DFT results

La7RuCl12 (R-3)
functional: r2SCAN+rVV10
splitting between the top valence band and the next same-spin band: 0.19 eV

rhombohedral perovskite lanthanum aluminum oxide
functional: r²SCAN
average longitudinal optical (LO) phonon energy: 70 meV

1L-SnS2 on a ZrC (100) electrode
functional: r2SCAN+rVV10 with HSE06 band edges
remark: the sheet didn't stay whole; this method failed a lab check: a barrier's change between two contacts, against spectra
barrier height Φ_Bn: 0.206 eV
barrier height Φ_Bp: 2.258 eV

Zr4S7Se (Cm), sheet, 1 layer
functional: rVV10
CBM depth below vacuum: 5.40 eV

Ca2Sn4Sr (#15)
functional: r²SCAN
absolute value of the nuclear quadrupole coupling constant of calcium: 0.557 MHz
frequency of the uppermost Ca NQR line: 0.119 MHz

Bi2Te3-type diindium tritelluride (#166), holes in the valence band
functional: r2SCAN + spin-orbit coupling
remark: The undoped crystal's own electrons and holes change the coefficient by 10 μV/K or more up to 10²¹ per cm³ at 300 K, up to 10²¹ at 600 K and up to 10²¹ at 900 K, and the second set's often at heavier doping and lower temperature too. Those values hang on the overlap, and on giving electrons and holes the same relaxation time. r2SCAN can close a real gap. HSE06 gives these bands no gap
thermopower at 900 K for a doping level of 1e+18 cm⁻³: 2 μV K⁻¹
thermopower at 900 K for a doping level of 1e+19 cm⁻³: 2 μV K⁻¹
thermopower at 900 K for a doping level of 1e+20 cm⁻³: 3 μV K⁻¹
thermopower at 900 K for a doping level of 1e+21 cm⁻³: 7 μV K⁻¹

Br8Ca2NaPu (#10)
functional: r2SCAN+rVV10
minimum Ca–Br interatomic distance: 2.82 Å
minimum Pu–Br interatomic distance: 2.86 Å
minimum Na–Br interatomic distance: 2.88 Å

C20H16N14Ni (P-1)
functional: r2SCAN+rVV10
ΔE_f: 0.15 eV atom⁻¹

Sc2Se3 (scandium(III) selenide) (#12), Mg at the Sc position (Mg_Sc), Wyckoff position 2d (0, 0.5, 0.5), growth conditions most favorable for the defect
functional: r2SCAN with HSE06 band edges
midgap formation energy: 0.13 eV

Co3U (#166)
functional: r²SCAN
resistivity–mean free path product along the worst axis: 20.9 ×10⁻¹⁶ Ω m²
spin polarization of the current: 57 %

Al2As8Ga5In (#5)
functional: HSE06
length of lattice vector a: 8.113 Å
b lattice parameter: 11.46 Å
c-axis lattice parameter: 8.115 Å
density: 4.915 g/cm3
⟨d_NN⟩: 2.466 Å
conventional-cell β: 90.00 degrees

MgHg3Se4 (I-42m), electrons
functional: r2SCAN + spin-orbit coupling
remark: The undoped crystal's own electrons and holes change the coefficient by 10 μV/K or more up to 10¹⁸ per cm³ at 600 K and up to 10¹⁸ at 900 K, and the second set's often at heavier doping and lower temperature too. Those values hang on the gap, and on giving electrons and holes the same relaxation time. r2SCAN usually makes a gap too narrow. HSE06 gives these bands a gap of 0.69 eV
maximum S²σ/τ at room temperature: 0.73 ×10¹⁰ W/(m K² s)
maximum S²σ/τ at 600 K: 2.2 ×10¹⁰ W/(m K² s)
maximum S²σ/τ at 900 K: 4.3 ×10¹⁰ W/(m K² s)

ErNaO2 (#15), temp. 600 K
functional: r²SCAN
50% thermal conductivity accumulation frequency at 100 nm grain size: 66 cm^-1
90% thermal conductivity accumulation frequency at 100 nm grain size: 249 cm^-1

Br10IrY6 (#2)
functional: HSE06
theoretical minimum direct band gap: 0.58 eV

LiDyO2 (Pnma), holes
functional: r2SCAN + spin-orbit coupling
remark: The holes are so heavy that they may hop rather than move in bands, which the calculation assumes
thermopower at room temperature for a doping level of 1e+18 cm⁻³: 780 μV K⁻¹
thermopower at room temperature for a doping level of 1e+19 cm⁻³: 582 μV K⁻¹
thermopower at room temperature for a doping level of 1e+20 cm⁻³: 385 μV K⁻¹
thermopower at room temperature for a doping level of 1e+21 cm⁻³: 200 μV K⁻¹

Cd4Zn4Se7Te (P3m1)
functional: r²SCAN
ΔE_f: -0.73 eV atom⁻¹

AuNb2Ta3 (101) surface (#123), 12.6-Å-thick slab
functional: r2SCAN+SOC
E_surf: 2.51 J/m^2

K3AlP2 (C2/c)
functional: PBEsol
volume per atom: 36.3 Å3/atom
lab value: K3AlP2 (P-1): volume 29.67 Å³/atom (diffraction)

Co3La4O10 (#42)
functional: r2SCAN+U
La 5d partial density of states at the Fermi level per eV per La atom: 0.002
La 4f partial density of states at the Fermi level per eV per La atom: 0.002
Co 3d partial density of states at the Fermi level per eV per Co atom: 0.13
O 2p partial density of states at the Fermi level per eV per O atom: 0.055

Ca2Rh4SnGe3 (P-4m2)
functional: r²SCAN
theoretical band gap in the presence of spin-orbit coupling: 0.00 eV

Ni13Pd2 (#2)
functional: r²SCAN
resistivity–mean free path product along the worst axis: 13.1 ×10⁻¹⁶ Ω m²
spin polarization of the current: 74 %

trigonal La2O3 (0001) covered by orthorhombic SrZnO2 (001)
functional: r2SCAN+rVV10
work of separation W_sep: 1.60 J/m^2
d_min (film–substrate): 2.34 Å
interface dipole: 0.0184 eV

Pb2(BO3)Br (P321)
functional: r²SCAN
powder d_eff: 3.20 pm/V
largest second-harmonic generation d coefficient for all-parallel polarisations: 4.64 pm/V
Miller's ratio: 0.119 pm/V

Cl (chlorine) (#14)
functional: rVV10
minimum optical phonon frequency ω_min at the Γ point (imaginary modes negative): 63.73 cm^-1

KTiBr3 (P1)
functional: r2SCAN+U+rVV10
ΔE_f: -1.67 eV atom⁻¹

NaSbSe2 (#15)
functional: HSE06
theoretical band gap: 0.84 eV
lab value: NaSbSe2 (Fm-3m): band gap 1.3 eV (298 K, approximate)

BeNaSb (#194)
functional: r²SCAN
stiffness coefficient c11: 129 GPa
stiffness coefficient c12: 30.1 GPa
stiffness coefficient c13: 7.8 GPa
stiffness coefficient c33: 40.9 GPa
stiffness coefficient c44: 13.7 GPa

LiTaO3 (R3c), Be migration by the interstitial mechanism, rhombohedral, charge +2
functional: HSE06
migration energy barrier E_m parallel to the (0 0 1) plane: 0.51 eV

N3PZn2 (#36), +2% (010) biaxial strain
functional: HSE06
theoretical band gap: 3.92 eV
lab value: unstrained N3PZn2 (Cmc21): band gap 4.2 eV (powder, N K-edge X-ray emission and absorption spectroscopy)

Br8Cu2KMo (#2)
functional: HSE06
size of the largest magnetic moment inside any molybdenum atomic sphere: 2.24 μ_B
size of the largest magnetic moment inside any copper atomic sphere: 0.56 μ_B

Cr2MnS2Se2 (#216)
functional: HSE06
high-frequency dielectric constant: 8.12
index of refraction: 2.85
linear birefringence: 0.000
normal-incidence reflectance below the band gap: 0.231
electronic polarizability α_e: 23.5 Å³ per formula unit

YAlO2S (P4mm), at 600 K
functional: r²SCAN
100 × F_cubic/F_harmonic at classical thermal displacements: 18
percentage contribution of four-phonon processes to the scattering of heat-carrying phonons: 7
100 × κ_C/(κ_P + κ_C): 3